compound; space group; method; remark; formation energy [eV/atom]; measured
Hf₄NbPd₃; P4/mmm; r2SCAN; -; -0.46; -
ZnSn₂Sb₂; P6₃/mmc; r²SCAN+rVV10; -; 0.11; -
Sr₂MgAg₄Sn₃; P4̄m2; r2SCAN; -; -0.37; -
La₆MnBr₁₀; P1̄; r²SCAN+rVV10; -; -1.80; -
Ba₃CaMg₅Bi₆; P31m; r2SCAN; -; -0.85; -
C₆H₁₄N₄O₈S₂; Cc; r²SCAN+rVV10; -; -0.66; -
Ag₂ZnSnS₄; I4̄2m; r²SCAN+D3(BJ)+SOC; -; -0.52; -
Ni₂TiSn; Cmcm; r2SCAN; -; -0.37; Ni2TiSn (Fm-3m): formation enthalpy = -187 kJ/mol, or -0.485 eV/atom (298 K, direct reaction calorimetry)
CdAlInSeTe₃; P1; LDA; -; -0.43; -
Mg₂PdAg; P4/mmm; r2SCAN; -; -0.47; -
Rb2HgF8; C2/m; r2SCAN; -; -1.63; -
La₂PtAu; Amm2; BEEF-vdW; -; -1.00; -
YMg₁₄Bi; Amm2; r2SCAN; -; -0.05; -
Fe₃Ir₂Pt₄Ni₃; P2/m; PET-OMat-S (machine-learned potential); -; -0.14; -
GdAuGe; P63/mmc; PET-OMat-S (machine-learned potential); -; -0.83; -
Fe3Co6Ni2Pd4; P1; PET-OMat-S (machine-learned potential); -; 0.07; -
AuVO₃; Imma; r2SCAN; -; -1.68; -
RaLaAlO₄; P2₁2₁2₁; r2SCAN; -; -3.35; -
CaAu4Al2; I4/mmm; r2SCAN; -; -0.59; -
VMoIr₂; P4/mmm; r2SCAN; -; -0.42; -
Al₅As₄Sb; Imm2; r2SCAN; -; -0.54; -
Ca₂ZnGa₆; C2/m; r2SCAN; -; -0.35; -
Rb3OBr; Pm-3m; r²SCAN+rVV10; -; -1.46; -
cubic Laves phase CaAl₂; -; HSEsol; -; -0.34; formation enthalpy = -100 kJ/mol
PtCoZnGa; F4̄3m; MACE-MPA-0 (machine-learned potential); not the ground state; -0.36; -
Au₂AgCu₂In; P6̄m2; optB88-vdW; doubtful: it includes the strain energy of another functional's geometry; 0.04; -
CdTlAs3O6; R3; SevenNet-0 (machine-learned potential); -; -1.11; -
Zr₅PdSb₃; P6₃/mcm; r2SCAN; -; -0.83; -
AgNpI₆; C2/m; r²SCAN+rVV10; -; -0.73; -
K2SnNbO6; Fm-3m; SCAN; -; -2.16; -
HfTi₂Zn₉; R3̄m; r2SCAN; -; -0.21; -
Sc₂Ga₃AlN₆; Cmmm; PBEsol; -; -0.89; -